When AlGa2N3 [No. 36] is calculated with a calculation of effective masses (r2SCAN on HSE06's structure, without spin-orbit coupling), the avg. mh* is 1.63 mₑ, the m*_DOS,e is 0.25 mₑ, the smallest principal value of the conduction-band effective mass tensor is 0.24 mₑ, the heaviest principal electron mass is 0.26 mₑ, the vertical energy gap from the conduction band edge to the next band up is 2.36 eV and the DOS effective mass md* for holes is 2.40 mₑ. We ran r2SCAN on LiPtAl2 [Fm-3m] and found that its ρ is 7.69 g/cm³, its E_compound − E_competing phases is -23 meV atom⁻¹, its cohesive energy of the solid is 4.50 eV/atom and its total DOS at the Fermi energy is 0.23 per eV per atom. We ran WC on W2BSi [P-6m2] (on the lattice of W2CSi) and found that its mean density of states in a window of roughly ±0.2 eV centred on EF is 0.678 states/eV per atom and its average Fermi velocity is 3.655 10⁵ m/s. When tetragonal CoSe [P4/nmm] (double counting: fixed, kelvin: 600) is calculated with PBEsol+DMFT at 600 K with a fixed double counting, paramagnetic, the gap in the paramagnetic DMFT spectral function is 0.0 eV, the m*/m_band (DMFT) is 1.6, the γ per formula unit (DMFT) is 13.2 mJ/(mol K²), the DMFT long-time local moment along one axis in the paramagnetic state, maximum over sites is 0.5 μ_B and the largest instantaneous local magnetic moment along one axis from DMFT is 1.59 μ_B. We ran HSE06@PBE on PS3Zn [No. 12] and found that its theoretical bandgap energy is 3.17 eV. In the lab, it shows an optical gap of 3.3 eV (taking the gap as direct, at room temperature, from a Tauc plot of absorption, on a single crystal). When CaGa2Ge2Zn4 [No. 123] is calculated with r2SCAN, the magnetic moment per atom is 0.00 μB/atom. When Cr2KLuO8 [No. 82] is calculated with r2SCAN, the magnetic moment per atom is 0.00 μB/atom. We ran PBE on Ta2OsIrGe2 [P-4m2] and found that its V/N is 18.3 Å³ per atom. We ran r2SCAN+rVV10 on BF2KO [No. 14] and found that its magnetic moment per atom is 0.00 μB/atom. When K2NiF4-type F4K2Mg is calculated with r2SCAN, the theoretical bandgap energy is 7.46 eV. We ran HSE06 on O6TeTl2Zr [No. 225] and found that its theoretical bandgap energy is 1.77 eV. When CaCoY2 [No. 160] is calculated with r2SCAN, the maximum local magnetic moment is 1.25 μ_B, the magnetisation μ0M is 0.00 T, the abs(P(EF)) is 0.0 % and the energetic preference for ferromagnetism over the lowest-lying alternative ordering is -8.5 meV per magnetic atom. We ran r2SCAN on Cl2Hg [No. 62] and found that its V/N is 28.2 Å³ per atom. In the lab, it shows a volume of 27.37 Å³/atom (diffraction). When BeS2Zn [No. 160] (+0.5% axial strain in the [0001] direction) is calculated with PET-MAD-S 1.6 (machine-learned potential), the V/N is 17.0 Å³ per atom. When Cu3Au-type MnNi3 (double counting: fixed, kelvin: 600) is calculated with PBEsol+DMFT at 600 K with a fixed double counting, the magnetic-ion PDOS normalized to the total DOS at the poorer DMFT gap edge (0 when the gap is absent or determined by a wide band) is 0.0 %. We ran r2SCAN, from the optical spectrum on AcBiI [No. 63] (wavelength: 633, thickness: 10) and found that its plasma frequency ωp of the free electrons is 3.15 eV. When the (11-20) surface of CGeSi [No. 156] (6.7 Å slab) is calculated with PBE, the mean density of states in a window of roughly ±0.2 eV centred on EF is 0.264 states/eV per atom. When L21 AlCu2Zr is calculated with AM05, the mean density of states in a window of roughly ±0.2 eV centred on EF is 0.311 states/eV per atom and the average Fermi velocity is 7.185 10⁵ m/s. We ran r2SCAN on F4Li2Ni [No. 139] and found that its ρ is 3.64 g/cm³, its E_compound − E_competing phases is 35 meV atom⁻¹ and its cohesive energy of the solid is 4.36 eV/atom. Experimentally, F4Li2Ni (inverse spinel, Fd-3m) has a density of 3.44 g/cm³. When hexagonal BiO4P [No. 152] is calculated with HSE06, the theoretical bandgap energy is 5.78 eV. When BiO4P (P21/c) is measured, the band gap is 3.87 eV (powder, diffuse reflectance). When TaTe4 [No. 124] is calculated with r2SCAN (remark: doubtful: differences from other cells or methods may come from unequal k-meshes, smearings or other settings), the VRH shear modulus G is 23.45 GPa, the Hill Young's modulus EH is 58.32 GPa, the elastic stiffness coefficient c11 is 83.04 GPa, the elastic stiffness coefficient c12 is 18.37 GPa, the elastic stiffness coefficient c13 is 9.71 GPa and the elastic stiffness coefficient c33 is 99.52 GPa. We ran r2SCAN+rVV10 on 1T-TiSe2 [P-3m1] and found that its ρ is 5.17 g/cm³, its E_compound − E_competing phases is -40 meV atom⁻¹, its cohesive energy of the solid is 4.74 eV/atom and its total DOS at the Fermi energy is 0.18 per eV per atom. In experiments on TiSe2 (P-3m1), the density is 5.26 g/cm³ (hexagonal) and the cohesive energy is 4.49 eV per atom (heats of formation). When Ga2IrZn [No. 136] (non-spin-polarized) is calculated with PBE, the V/N is 18.1 Å³ per atom. When K4Ni3FeO8 [P2] is calculated with r2SCAN+U, the formation energy from the elements is -1.29 eV/atom. We ran r2SCAN on FeHf2Mn [No. 123] and found that its ρ is 11.89 g/cm³, its E_compound − E_competing phases is 97 meV atom⁻¹, its cohesive energy of the solid is 5.23 eV/atom and its total DOS at the Fermi energy is 0.68 per eV per atom. We ran r2SCAN on CoLi4Na2O4 [No. 137] and found that its V/N is 10.7 Å³ per atom. We ran PBE on a nanosheet of BC31 (remark: doubtful) and found that its largest on-site spin moment is 0.025 μ_B. We ran WC on a sheet of PtS2 and found that its lowest zone-center optical phonon frequency (negative if imaginary) is 293.2 cm⁻¹. We ran r2SCAN on Nd2O2Se [No. 164] and found that its V/N is 19.6 Å³ per atom. Measurements on it find a volume of 19.12 Å³/atom (diffraction). When anatase-type O2Zr is calculated with PET-OMat-S+D3(BJ) (machine-learned potential), the V/N is 14.4 Å³ per atom. Experiment gives O2Zr (P21/c) a volume of 11.73 Å³/atom (298 K, diffraction). When C2Ca-I [No. 139] is calculated with r2SCAN, the V/N is 16.0 Å³ per atom. Experimentally, C2Ca (P-1) has a volume of 16.32 Å³/atom (diffraction). When Cd3Se5Sn [No. 21] is calculated with r2SCAN+rVV10, the m*_DOS,e is 0.14 mₑ, the smallest principal value of the conduction-band effective mass tensor is 0.15 mₑ, the heaviest principal electron mass is 0.16 mₑ, the vertical energy gap from the conduction band edge to the next band up is 1.03 eV, the DOS effective mass md* for holes is 1.77 mₑ and the effective hole mass mh* along the direction of smallest mass is 1.01 mₑ.